Calculated properties

With r2SCAN meta-GGA, we obtain for Tm4B3C4 in #2 a states at the Fermi level of 0.15 per eV per atom.
In experiments on UAs (NaCl type, Fm-3m), the ordered moment is 1.9 μB (for U, type I phase, 63-127 K). Calculations on UAs in Pm-3m with rVV10 yield an elastic constant C12 of 54.79 GPa, an elastic constant C44 of 17.03 GPa, a largest spin moment on one atom of 2.423 μB, a Poisson's ratio (Hill average) of 0.361, a longitudinal speed of sound in a polycrystal of 3.362 km/s and a transverse speed of sound in a polycrystal of 1.566 km/s.
With HSE06 hybrid DFT, we obtain for a Mo-for-Ga substitution (Mo_Ga) in gallium-oxygen glass (40 at.% Ga and 60 at.% O) (avg. over sites) (remark: this method failed its lab check; a learned potential made the glass) a transition level above valence band (+3/+2) of 1.81 eV, a transition level below conduction band (+3/+2) of 1.93 eV, a transition level above valence band (+2/+1) of 2.60 eV, a transition level below conduction band (+2/+1) of 1.15 eV, a transition level above valence band (+1/0) of 3.48 eV and a transition level below conduction band (+1/0) of 0.27 eV.
Calculations on CaIn2HfO6 in #146 with r2SCAN meta-GGA yield a mean electron mass of 0.38 m_e.
With the RPA on formation and cohesion (on r2SCAN's orbitals), we obtain for K2AsS3 in #12 (remark: from grey As) a formation energy by the RPA of -0.96 eV per atom.
Calculations on SrV2(P2O7)2 in #2 (calculated at 600 K) with r2SCAN+U yield a frequency below which heat is carried (50%) of 96 cm-1 and a frequency below which heat is carried (90%) of 507 cm-1.
Calculations on a dilute Mo solute in Ti4N5 in I4/m with r2SCAN meta-GGA yield a heat of solution of Mo of -1.33 eV, a heat of solution of Mo at saturation of 0.20 eV and a change of volume by one atom of Mo of 0.5 Å³.
Calculations on Si-Al-O-N glass (cation ratio Si:Al = 68:32, N/(N+O) = 0.49) with r2SCAN+rVV10 (remark: a learned potential made the glass) yield a density of 2.906 g/cm³, a Young's modulus of 163.990 GPa, a mean coordination of the cations of 4.088, a mean bond length of 1.746 Å and a formation energy of -2.020 eV/atom.
With r2SCAN+rVV10, we obtain for Ag2MgSiSe4 in #82 a calculated band gap of 1.59 eV.
Calculations on a (11-20)-oriented LiLuTe2 surface in #166 (thickness t = 18.9 Å) with HSE06 hybrid DFT yield a surface ionization energy of 5.27 eV.
Calculations on Ca2YNi6Zn9 in #191 with r2SCAN meta-GGA yield a field gradient Vzz (Ca) of -1.51 ×10²¹ V/m², a field gradient's asymmetry (Ca) of 0.00, a quadrupole coupling size (Ca) of 1.49 MHz, a highest NQR line (Ca) of 0.319 MHz, a field gradient Vzz (Y) of 9.27 ×10²¹ V/m² and a field gradient's asymmetry (Y) of 0.00.
Calculations on α-trilithium borate with DFT-LDA yield an electronic permittivity of 2.72.
With r2SCAN meta-GGA, we obtain for the W-vacancy pair (W_In–V_Zn) in indium gallium zinc oxide in #10 (compositionally ordered alloy) (remark: W_In(+3) may not be converged) a binding energy (positive if they attract) (W_In(+3) + v_Zn(-1) → W_In–v_Zn(+2)) of 1.67 eV and a binding energy (positive if they attract) (W_In(+3) + v_Zn(-2) → W_In–v_Zn(+1)) of 2.41 eV.
With r2SCAN meta-GGA, we obtain for a (001)-oriented GdRhSi surface in #62 (terminated by Gd over Si) a moment within spheres of topmost atoms (Gd) of 7.23 μB.
With r2SCAN meta-GGA, we obtain for RbMnH4 in #12 an energy of formation of -0.09 eV/atom.
Calculations on La6SeCl8 in #148 with r2SCAN+rVV10 yield a reflectance (450 nm) of 36 %, a reflectance (550 nm) of 43 %, a reflectance (633 nm) of 37 % and a reflectance (650 nm) of 39 %.
With r2SCAN meta-GGA, we obtain for BeTa4Te4 in #55 a root-mean-square Fermi velocity of 3.08 10⁵ m/s, a plasma frequency along a of 0.82 eV, a plasma frequency along b of 0.76 eV, a plasma frequency along c of 3.48 eV and a ratio of the highest to the middle plasma frequency in r2SCAN of 4.2.
With HSE06 hybrid DFT, we obtain for CoPtAl2 in #4 (+1.5% strain along the [100] axis, no transverse cell relaxation) a net moment of 0.29 μB/atom.
With r2SCAN+D4, we obtain for a (010)-oriented germanium(II) selenide surface in #36 a surface energy of 0.21 J/m2.
Experimentally, Mo2C (Pbcn) has an electron–phonon coupling constant of 0.51 (polycrystal, by McMillan's formula, inverted McMillan formula) and a superconducting temperature of 4 K (orthorhombic). Calculations on orthorhombic molybdenum hemicarbide with r2SCAN meta-GGA yield an electron phonon coupling lambda of 0.69, a three lowest branches share of lambda of 14 %, a superconducting temperature of 6.3 K, a superconducting temperature anisotropic of 6.5 K, a superconducting temperature by McMillan's formula of 6.9 K and a superconducting temperature by Allen and Dynes formula of 7.2 K.
Calculations on Sr2Sn2As2P in C2/m with r2SCAN+rVV10 yield an elastic constant (C44) of 15.3 GPa, an elastic constant (C55) of 23.3 GPa, an elastic constant (C66) of 28.8 GPa, an elastic constant (C15) of 3.8 GPa, an elastic constant (C25) of 5.0 GPa and an elastic constant (C35) of -3.4 GPa.
Calculations on silver dinitrate in #15 with r2SCAN+rVV10 yield an elastic constant (C44) of 3.4 GPa, an elastic constant (C55) of 4.2 GPa, an elastic constant (C66) of 28.2 GPa, an elastic constant (C15) of 1.4 GPa, an elastic constant (C25) of 3.3 GPa and an elastic constant (C35) of -4.7 GPa.
With r2SCAN meta-GGA, we obtain for potassium ammonozincate in #2 an energy of formation of -0.41 eV/atom.
Calculations on Gd2V2O7 in #227 with r2SCAN+U shifted to the HSE06 gap yield a direct absorption at 589 nm of 0.00 per μm and an efficiency of an ideal solar cell 0.5 μm thick by direct absorption of 8.5 %.
With DFT (PBEsol), we obtain for La4Co3IrGe4 in #121 a volume of 20.2 Å³/atom.
With r2SCAN meta-GGA, we obtain for LaAg3Ga2 in #65 a mean Bader charge (La) of 1.54 e, a mean Bader charge (Ag) of -0.44 e and a mean Bader charge (Ga) of -0.11 e.
With vdW-DF3-opt2, we obtain for PbSnS2 in #6 an exfoliation energy of 32.4 meV/Å².
With r2SCAN meta-GGA, we obtain for Sn3(P2O7)2 in #14 (calculated at 300 K) a frequency below which heat is carried (50%) of 33 cm-1 and a frequency below which heat is carried (90%) of 133 cm-1.
Calculations on electrons in the conduction band of LiNbO3-type magnesium titanium trioxide with r2SCAN with spin–orbit coupling yield a Seebeck coefficient at 600 K (doping 1e+18 per cm³) of -850 μV/K, a Seebeck coefficient at 600 K (doping 1e+19 per cm³) of -652 μV/K, a Seebeck coefficient at 600 K (doping 1e+20 per cm³) of -454 μV/K and a Seebeck coefficient at 600 K (doping 1e+21 per cm³) of -257 μV/K.
With PBEsol+DMFT at 600 K with a fixed double counting, paramagnetic, we obtain for NiPd6InTe in P4/mmm (double counting: fixed, bands: pbesol, kelvin: 600) a paramagnet's gap by DMFT of 0.0 eV, a paramagnet's largest lasting local moment along one axis by DMFT of 0.85 μB and a largest instantaneous local moment along one axis by DMFT of 1.05 μB.
With r2SCAN+rVV10, we obtain for Sc2At3 in C2/m (remark: One compound that might be among its lowest competing phases, Sc12At25 (structure by analogy, space group P-1, with 74 atoms in its primitive cell), went uncalculated, so the energy above the hull may be too low) an energy above hull of 0.0 meV/atom.
With r2SCAN meta-GGA, we obtain for TlAcO3 in #11 a volume of 19.5 Å³/atom.